Calculations on orthorhombic strontium bismuth tantalum oxide (space group Cmc21) (at 300 kelvin) with r2SCAN yield a κ_lat of 1.7 W/m·K, a phonon thermal conductivity of the isotopically pure crystal of 1.7 W/m·K, a lattice thermal conductivity at a grain size of 100 nm of 1.7 W/m·K, a phonon thermal diffusivity Dph of 0.70 mm²/s, a CV/V of 2.41 MJ/(m³ K) and a heat-capacity-weighted anharmonic linewidth (% of frequency) of 5.0.
Calculations on C14H15IO4S (space group P-1) with r²SCAN+rVV10 yield an E_above_hull of 216 meV atom⁻¹, an atomisation energy per atom of 4.76 eV atom⁻¹, a ρ of 1.88 g cm⁻³ and an E_form (SOC) of -0.221 eV atom⁻¹.
With r2SCAN, we obtain for Bi4V2O11 (space group Cm) a ⟨q_Bader⟩(Bi) of 2.00 e, a ⟨q_Bader⟩(V) of 2.26 e and a ⟨q_Bader⟩(O) of -1.14 e.
Calculations on tetragonal NdScSb (space group I4/mmm) with HSE06 yield a magnetic moment per atom of 1.62 μB per atom.
With r2SCAN, we obtain for monoclinic BaAu11Al (space group C2/m) a bare plasma frequency ωpl of 4.52 eV, a r.m.s. Fermi speed of 7.72 ×10⁵ m/s, a ρ0λ product of 19.7 ×10⁻¹⁶ Ω m², a minimum plasma frequency of 3.82 eV, a largest principal value of ωp of 5.24 eV and a ρλ product along the best axis of 14.9 ×10⁻¹⁶ Ω m².
Calculations on rhombohedral gallium monosulfide (GaS) (space group R-3m) (at 300 kelvin) with r²SCAN+rVV10 yield an a-axis lattice thermal conductivity of 34 W/m·K, a κph ∥ b of 34 W/m·K and a lattice thermal conductivity along the c axis of 2.8 W/m·K. As measured, GaS (P63/mmc) has a thermal conductivity of 10 W/(m K) (single crystal, in the basal plane, 295 K, steady-state heat flow).
Calculations on tetragonal ZrNiP2 (space group P4/nmm) with r2SCAN yield a volume per atom of 14.5 Å³/atom.
With r2SCAN, we obtain for HfNbIn2 (space group P4/mmm) a N(EF) including spin-orbit coupling of 0.45 per eV per atom.